First-principles data

Formula & Symmetry & Theory & Isotropically averaged linear thermal expansion coefficient (TEC) at 300 K [ppm/°C] & Mode-averaged Grüneisen parameter at T = 300 K & Heat capacity at constant pressure (300 K) [J/(mol K)] & S_298.15 [J/(mol K)] & experiment \\
\hline
fluorite-type SrBr2 & - & r²SCAN & 24.56 & 1.904 & 76.56 & 140.52 & SrBr2 (P4/n): heat capacity = 75.3 J/(mol K) (298 K), standard entropy = 135.1 J/(mol K) (298 K) \\
Co2SiGe3 & Pn-3m & PET-OMAD-S (machine-learned potential) & 13.98 & 2.338 & 141.48 & 169.62 & - \\
Mg3SrGe2 & Pn-3m & PET-OMAD-S (machine-learned potential) & 16.51 & 1.279 & 145.86 & 221.04 & - \\
ferroelectric TaLiO3 & - & PBEsol & 11.04 & 1.434 & 96.40 & 91.80 & linear thermal expansion coefficient = 4.2 10⁻⁶/K (along c, 300 K), heat capacity = 102 J/(mol K) (single crystal), standard entropy = 90 J/(mol K) (hexagonal, 298 K) \\
ZrBa2GeO6 & Fm-3m & PBEsol & 8.425 & 1.690 & 205.7 & 215.5 & - \\
NbZrBa2O6 & Fm-3m & r²SCAN & 6.727 & 1.458 & 209.6 & 231.8 & - \\
In4Pd3Ni & Im-3m & r²SCAN & 19.74 & 3.319 & 208.16 & 350.96 & - \\
CsCl-type TiBe & - & PET-OMAD-S (machine-learned potential) & 6.907 & 1.005 & 39.18 & 36.58 & - \\
rock-salt TiN & Fm-3m & r²SCAN & 6.954 & 1.889 & 37.80 & 30.78 & linear thermal expansion coefficient = 9.5 10⁻⁶/K (298 K, CVD coating material), heat capacity = 37.1 J/(mol K) (298 K), standard entropy = 30.3 J/(mol K) (298 K) \\
B2 GaRu & Pm-3m & r²SCAN & 10.82 & 2.499 & 49.34 & 65.60 & - \\
B2 ScRu & Pm-3m & PET-OMAD-S (machine-learned potential) & 8.994 & 1.555 & 47.28 & 62.12 & - \\
Nb2AsP & Pc & r²SCAN & 5.977 & 1.481 & 89.56 & 97.96 & - \\
NiSi2 & Fm-3m & r²SCAN & 9.894 & 1.732 & 65.28 & 62.67 & linear thermal expansion coefficient = 12.06 10⁻⁶/K, standard entropy = 65.3 J/(mol K) (298 K) \\
Ag2AlBSe4 & I-4 & PBEsol & 5.883 & 0.729 & 179.44 & 279.28 & - \\
BaMg4Ge3 & P4/mmm & PBEsol & 15.61 & 1.394 & 192.16 & 269.12 & - \\
rock-salt ScP & Fm-3m & PET-OMAD-S (machine-learned potential) & 11.67 & 1.709 & 44.88 & 46.30 & - \\
rock-salt TiC & - & PBEsol & 5.564 & 1.566 & 34.16 & 23.82 & linear thermal expansion coefficient = 7.4 10⁻⁶/K (mean value), heat capacity = 33.79 J/(mol K) (298 K), standard entropy = 24.3 J/(mol K) (B1, 298 K) \\
rock-salt InP & Fm-3m & PET-OMAD-S (machine-learned potential) & 15.65 & 1.939 & 48.96 & 74.62 & InP (F-43m): Grüneisen parameter = 0.6 (high-temperature value, thermal expansion), standard entropy = 59.8 J/(mol K) (298 K); InP (cubic, F-43m): linear thermal expansion coefficient = 4.75 10⁻⁶/K (single crystal, 300 K), heat capacity = 45.44 J/(mol K) \\
Os2YSi2 & I4/mmm & PET-OMAD-S (machine-learned potential) & 9.256 & 1.966 & 112.45 & 143.00 & - \\
SnAl7Pt4 & P-43m & r²SCAN & 8.442 & 1.651 & 281.3 & 366.6 & - \\
AgCuMg2Sb2 & P-4m2 & PET-OMAD-S (machine-learned potential) & 18.83 & 1.975 & 147.96 & 223.02 & - \\
TaCr & Pm-3m & r²SCAN & 6.373 & 1.664 & 48.04 & 61.22 & - \\
B2 RuAl & Pm-3m & PET-OMAD-S (machine-learned potential) & 8.213 & 1.800 & 44.98 & 51.16 & - \\
zinc-blende MgSe & F-43m & LDA & 4.218 & 0.434 & 45.84 & 65.28 & MgSe (rock salt, Fm-3m): heat capacity = 47.98 J/(mol K) (298 K), standard entropy = 62.76 J/(mol K) (298 K) \\